Calculated properties

[r2SCAN+U] Cu3TiF8 [P1]: dNN(Ti–F) = 1.86 angstrom, dNN(Cu–F) = 1.89 angstrom
[DFT (r2SCAN)] Rb2KTeH [P4/mmm]: average volume per atom = 33.8 Å^3/atom
[DFT (r2SCAN)] PdGa5 [I4/mcm]: average volume per atom = 17.1 Å^3/atom; vs lab value: volume 17.33 Å³/atom (diffraction)
[dielectric-dependent PBE0] amorphous Mg0.9Ge0.1O0.67N0.29 on 4H-SiC (remark: a learned potential made the glass): calculated Eg,ins = 3.730 eV
[DFT (r2SCAN)] SrLaAl [I4/mmm]: ρ = 3.87 g/cm³, energy relative to competing phases = 176 meV atom⁻¹, atomization energy per atom = 3.24 eV atom⁻¹, Fermi-level density of states = 1.17 per eV per atom
[r2SCAN+rVV10] CsScCl4 [Pbcn]: me* (DOS) = 16 m₀, effective density of states at the conduction band edge at 300 K = 1.6e+21 cm^-3, energy difference between the first and second conduction bands = 0.00 eV, effective mass of holes = 5.9 m₀, density-of-states mass md* for holes = 6.5 m₀, NV (300 K) = 4.1e+20 cm^-3
[r2SCAN+rVV10 shifted to the HSE06 gap] BSeF [R3m]: long-wavelength limit of the optical refractive index n∞ = 2.12, ion-clamped dielectric constant = 4.48, refractive index at 589 nm = 2.18, birefringence in the long-wavelength limit = 0.486, birefringence at a wavelength of 589 nm = 0.551, Abbe's number = 23
[r2SCAN+rVV10] RbLiNpSe3 [Cmcm]: mh* along a = 1.2 m₀, effective mass of holes in the c direction = 3.1 m₀